## IrTe2 in C2/m, (010) surface, ending in IrTe2 over IrTe2
r²SCAN results
E_vac − EF: 4.95 eV
experiment: IrTe2 (P-3m1): work function = 5.3 eV (single crystal, (001) face, 298 K, photoemission secondary-electron edge)

## Ba3RuO6 in #14
HSE results
calculated VBM–CBM gap: 1.27 eV

## BaBiBS4 in #12, holmium substitutional on bismuth (Ho(Bi))
r2SCAN with HSE06 band edges results
remark: further charges may be stable; 4f levels left out
transition level ε(0/2+) measured from the VBM: 0.94 eV
transition level ε(0/2+) measured down from the CBM: 1.85 eV

## ordered Mg0.5Zn0.5Se in #115, Mg(i) diffusion, ion charge: 2, path: the easiest
HSE06 on a learned potential's paths results
migration barrier: 0.64 eV

## CaCuAl in #139
GGA-PBEsol results
S-wave velocity of the polycrystalline material: 3.144 km/s
θD from the mean sound velocity: 375.7 K

## Hg3GeO4 in P1, +1.5% biaxial strain in the (100) plane
r2SCAN+D3(BJ) results
remark: doubtful
hole eff. mass (directional harmonic avg.): 1.147 mₑ

## Sc3Br2ClI6 in #8
HSE06+D3(BJ) results
polycrystalline shear modulus in the Voigt-Reuss-Hill approximation: 3.81 GPa
Young's modulus (Voigt–Reuss–Hill average): 10.11 GPa
maximum phonon frequency at Γ (simulation cell): 434.7 1/cm
excess enthalpy over a mechanical mixture of Cm ScBrI2 and Cm ScClI2: 0.128 meV per atom
polycrystalline Poisson's ratio ν (Hill average): 0.326

## Hg3S2Se in #115, P-4m2-ordered, unlike-pair fraction 22%
SG4 results
enthalpy of formation: -0.14 eV atom⁻¹

## ordered Hf0.5Zr0.5O2 in #7, lanthanum–silicon complex (La(Hf)–Si(Hf)), ordered alloy phase
r²SCAN results
remark: some electrons of La_Hf–Si_Hf(-3) may be the host's own; some electrons of Si_Hf(-2) may be the host's own
E_bind for (La(Hf)-Si(Hf))^{3-} from La(Hf)^{1-} + Si(Hf)^{2-} (positive if bound): 0.00 eV

## Cs2ZrCl6 in #225, free carriers (electrons)
r2SCAN + SOC results
Seebeck coefficient at 300 K and a carrier concentration of 1e+18 cm⁻³: -743 μV K⁻¹
Seebeck coefficient at 300 K and a carrier concentration of 1e+19 cm⁻³: -545 μV K⁻¹
Seebeck coefficient at 300 K and a carrier concentration of 1e+20 cm⁻³: -346 μV K⁻¹
Seebeck coefficient at 300 K and a carrier concentration of 1e+21 cm⁻³: -148 μV K⁻¹

## Cu2SiTe2Se in #36, 300 K
r²SCAN results
median free path ℓ of the phonons that carry heat: 120 nm
median vg (heat carriers): 2.0 km/s
thermal-conductivity-weighted median phonon lifetime: 53 ps

## AlSe in #187, 300 K
r2SCAN+rVV10 results
median vg of heat-carrying phonons along the κ_max direction: 2.1 km/s
median τ of heat-carrying phonons along the κ_max direction: 37 ps